First-principles data

r²SCAN, harmonic predicts that cubic AlZnIr2 (#225) (element: Zn) has a lowest optical phonon at Γ (negative if imaginary) by r2SCAN of 156 cm⁻¹, a highest phonon at Γ without the LO shift by r2SCAN of 319 cm⁻¹, a lowest phonon among the waves that double the cell (negative if imaginary) by r2SCAN of 95 cm⁻¹, a most imaginary phonon (negative, or 0 if there is none) by r2SCAN of 0 cm⁻¹, a top of the phonon spectrum by r2SCAN of 358 cm⁻¹ and a mean phonon frequency by r2SCAN of 195 cm⁻¹.
r²SCAN+rVV10 gives tetragonal Nb5Sr2O9 (#123) a spin polarisation of the current, negative for the minority spin of 0.0 %, a root-mean-square Fermi velocity of 5.76 10⁵ m/s, a lowest plasma frequency of any direction of 1.36 eV, a resistivity times mean free path of 29.6 10⁻¹⁶ Ω m², a resistivity times mean free path, along the best axis of 21.3 10⁻¹⁶ Ω m² and a resistivity times mean free path, along the worst axis of 135.2 10⁻¹⁶ Ω m².
hybrid DFT (HSE06) gives hexagonal NbKS2 (#194) a calculated least direct gap of 1.67 eV.
PET-OMAD-S (machine-learned potential) gives cubic AlN (aluminum nitride) (#216) a bulk modulus of 194 GPa. When AlN (wurtzite, P63mc) is measured, the bulk modulus is 210 GPa (300 K, adiabatic, derived from single-crystal stiffnesses).
DFT (r2SCAN) gives triclinic IrCs3F6 (#2) a density of 5.58 g/cm³, an energy above competing phases of 1 meV/atom and a cohesive energy of 3.95 eV/atom.
DFT (PBE) gives orthorhombic VTiGe2Si2 (#22) an energy of formation of -0.37 eV per atom.
r²SCAN+rVV10 gives monoclinic CdRb2Br6 (#14) a volume of 34.0 Å³ per atom.
PET-OMat-S (machine-learned potential) gives Pt (platinum) a volume of 15.6 Å³ per atom. When it is measured, the volume is 15.09 Å³/atom (diffraction).
MACE-MPA-0 (machine-learned potential) predicts that trigonal Sn2NiAg (#164) has an elastic constant C44 of 35.20 GPa, a Poisson's ratio (Hill average) of 0.310, a longitudinal speed of sound in a polycrystal of 3.621 km/s, a transverse speed of sound in a polycrystal of 1.900 km/s and an elastic Debye temperature of 230.7 K.
hybrid DFT (HSE06) gives DyThAsS2 (Pnma) (remark: 4f levels left out) a calculated least direct gap of 0.29 eV.
DFT (PBE) gives cubic FeTi (#221) an energy of formation of -0.43 eV per atom. In experiments on FeTi (Pm-3m), the formation enthalpy is -45 kJ/mol (298 K, solution calorimetry in liquid Al).
r²SCAN+D4 gives ZrTe3 (P21/m) a width of the hyperbolic range of photon energy of 0.25 eV, a chroma C* of 3, a lightness L* of 67, a redness a* of 3, a yellowness b* of 1 and a least plasma energy over polarisations of 0.67 eV.
hybrid DFT (HSE06) predicts that monoclinic NaKO (#15) has a calculated least direct gap of 2.87 eV, a density of 2.27 g/cm³ and an energy above competing phases of 47 meV/atom.
PET-OMAD-S+D3(BJ) (machine-learned potential) predicts that fluorite CdF2 (Fm-3m) (at 12 GPa) has a volume of 11.8 Å³ per atom. In experiments on CdF2 (Fm-3m) at ambient pressure, the volume is 13.03 Å³/atom (diffraction).
DFT (r2SCAN) predicts that hexagonal TlCdGd (#186) has a largest atomic moment of 7.24 μB, a magnetisation of 0.00 T, a size of the spin polarisation at Fermi level of 0.0 % and a lead of parallel spins over the best other order of -29 meV per magnetic atom.
DFT (r2SCAN) predicts that monoclinic NiScLuSi2 (#12) has a net moment of 0.13 μB per atom.
r²SCAN+U+rVV10 predicts that monoclinic WMnZnBr7 (#12) has a density of 4.90 g/cm³.
DFT (PBE) predicts that monoclinic Cu2Rb6F9 (#8) has a volume of 22.1 Å³ per atom.
PET-OMAD-S (machine-learned potential) predicts that calcite CaCO3 (R-3c) (+0.8% biaxial strain in the (0001) plane) has a volume of 12.2 Å³ per atom. Measurements on unstrained CaCO3 (R-3c) find a volume of 12.26 Å³/atom (diffraction).
PBEsol gives Si: the Si(001) surface with 1 B, 1 P and 1 H added, and 1 Si removed, structure 719140 an energy from the start of 0.00 eV.
DFT (LDA) gives Bi at the Se position (Bi_Se) in rhombohedral ordered CdSe0.5Te0.5 (#160) (substitution level 1/7) (remark: doubtful: the moment doesn't fit the electron count, so bands are partly filled on this k-mesh) a calculated gap between filled and empty levels of 0.000 eV.
r²SCAN+rVV10 gives orthorhombic SiH3I (#36) a volume of 19.5 Å³ per atom. Measurements on SiH3I (P21/c) find a volume of 19.59 Å³/atom (diffraction).
PET-OMAD, quasi-harmonic to first order (on a structure that the potential relaxed and DFT didn't) gives CoNbO4 (C2/m) a mean linear thermal expansion at 300 K by a learned potential of 3.6 10⁻⁶/K, a mean linear thermal expansion from 300 to 1000 K by a learned potential of 5.1 10⁻⁶/K and a mean Grüneisen parameter at 300 K by a learned potential of 0.78.
DFT (PBE) gives the (001) surface of B20 CoSi (P213) (4.4 Å film) a mean distance to the nearest neighbour of 2.297 Å, a distance between the film's outermost nuclei of 2.868 Å and a shortest distance between two atoms of 2.283 Å.